First-principles data

compound & space group & case & experimental value & theory & remark & result \\
\hline
CaGa₂O₄ & Pna2₁ & - & - & r2SCAN meta-GGA & - & elastic constant (C44) 29.1 GPa; elastic constant (C55) 52.0 GPa; elastic constant (C66) 36.2 GPa \\
Co(NH3)3(CN)3 & R-3 & - & volume = 9.75 Å³/atom (diffraction) & r²SCAN+rVV10 & - & volume 9.3 Å³ per atom \\
CoScSi & Pnma & (101) surface plane & - & r2SCAN meta-GGA & on (101), nearest to Co & energy of CH4's fragments side by side in r2SCAN -0.50 eV \\
Cu2Sb2Se5 & C2/m & - & - & r²SCAN+rVV10 & - & states at Fermi level with spin-orbit coupling 0.53 per eV per atom \\
As₂Sc₂Se₃Te₃ & Pm & pressurized to 4 GPa & - & DFT (PBEsol) & - & volume 23.1 Å³ per atom \\
As & Pm-3m & - & - & DFT-LDA & doubtful & density of states within about 0.4 eV of the Fermi level 0.293 states/eV per atom \\
GaPoBr & P21/c & interstitial Po & - & r²SCAN+rVV10 with HSE06 band edges & further charges may be stable & zero phonon line (electron capture at charge +2) 1.31 eV; relaxation energy (electron capture at charge +2) 0.46 eV; mean phonon energy (electron capture at charge +2) 10 meV; lower bound on the Huang Rhys factor (electron capture at charge +2) 44.7; classical barrier to nonradiative capture (electron capture at charge +2) 0.40 eV; emission peak if radiative (electron capture at charge +2) 0.85 eV \\
Mo₂S₃Te₅V₂ & P3m1 & - & - & rVV10 & - & lowest optical phonon at the zone centre (negative if imaginary) 14.99 cm⁻¹ \\
BInNiRh₂ & P4/mmm & - & - & OFR2 & doubtful: the average over energy may be far from the value at the Fermi level itself, and can even change the other way & density of states within about 0.2 eV of the Fermi level 0.217 states/eV per atom \\
Br₆CaPa & C2/m & - & - & r²SCAN+rVV10 & - & other spins edge below the valence band top 2.14 eV; other spins edge above the conduction band bottom 0.48 eV \\
Ba₂InO₆Os & Fm-3m & - & - & r2SCAN meta-GGA & - & computed least direct gap 1.39 eV; computed band gap with spin-orbit coupling 1.17 eV \\
O₉Sr₃V₂Zr & C2 & - & - & r²SCAN+U & - & net moment 0.00 μB per atom \\
As₂O₇Zr & C2/c & conduction electrons & - & r²SCAN + spin-orbit coupling & - & Seebeck coefficient at 300 K (doping 1e+18 per cm³) -555 μV/K; Seebeck coefficient at 300 K (doping 1e+19 per cm³) -361 μV/K; Seebeck coefficient at 300 K (doping 1e+20 per cm³) -186 μV/K; Seebeck coefficient at 300 K (doping 1e+21 per cm³) -60 μV/K \\
AsTeTh & P4/nmm & - & - & r²SCAN+rVV10 & - & colour CIELAB (L*) 64; colour CIELAB (a*) 0.00; colour CIELAB (b*) -8; colour CIELAB (C*) 8 \\
cubic NbN(100)/rhombohedral GeTe(11-20) & - & - & - & r²SCAN+rVV10 with HSE06 band edges & this method failed a lab check: a barrier's change between two metals on one substrate & electron barrier 0.566 eV \\
MgS₄Sb₂ & Pnma & - & - & the study of doping limits (r²SCAN+rVV10, against HSE06's band edges) & - & p-type doping limit above the valence-band top 0.51 eV; n-type doping limit below the conduction-band bottom 0.37 eV; lower doping limit 0.37 eV \\